DFT results

When As in Cmce is calculated with HSE06, the calculated band gap is 0.0 eV. When As (Cmce) is measured, the band gap is 0.29 eV (quoted from a scanning tunnelling study).
When Au1 Ta3 in Fm-3m is calculated with PBEsol, the density is 17.70 g/cm³, the mean distance to the nearest neighbour is 2.825 Å, the lattice constant a is 6.524 Å, the mean distance from Ta to its 8 nearest neighbours is 2.825 Å and the mean distance from Au to its 8 nearest neighbours is 2.825 Å.
We ran r2SCAN on Li2PtP in R-3m and found that its resistivity at 300 K is 20 μΩ cm.
When Gd1 H6 Mg1 Os1 in F-43m (element: H) is calculated with a learned potential, harmonic, on a structure that the potential relaxed and DFT didn't, the lowest optical phonon at Γ (negative if imaginary) by a learned potential is 129 cm⁻¹, the highest phonon at Γ without the LO shift by a learned potential is 1859 cm⁻¹, the lowest phonon among the waves that double the cell (negative if imaginary) by a learned potential is 65 cm⁻¹, the most imaginary phonon (negative, or 0 if there is none) by a learned potential is 0 cm⁻¹, the top of the phonon spectrum by a learned potential is 1859 cm⁻¹ and the mean phonon frequency by a learned potential is 744 cm⁻¹.
When Ga1 Pt2 Sc1 in Fm-3m is calculated with PBEsol, the volume is 16 Å³ per atom.
We ran r2SCAN+rVV10 on As3 Cd2 I1 in C2/c and found that its density is 6.00 g/cm³, its energy above competing phases is -17 meV/atom and its cohesive energy is 2.51 eV/atom.
When K8 Mo3 Ni2 O16 in P1 is calculated with r2SCAN+U, the density is 2.86 g/cm³.
When BaMnSn in P4/nmm is calculated with HSE06, the calculated band gap is 0.0 eV.
We ran PBEsol on rock-salt NaF in Fm-3m and found that its hole mass (harmonic mean over directions) is 2.341 m_e.
When rutile GeO2 is calculated with PBEsol (remark: doubtful), the static permittivity is 14. In experiments on it, the static permittivity is 14.5 (single crystal, in the basal plane, infrared reflectance).
When Ba2 O6 Pa1 Y1 in R-3 is calculated with r2SCAN, the density is 6.85 g/cm³, the energy above competing phases is -59 meV/atom and the cohesive energy is 6.80 eV/atom.
When RbNiWCl6 in Pmma is calculated with r2SCAN+U+rVV10, the largest atomic moment is 1.94 μB and the magnetisation is 0.23 T.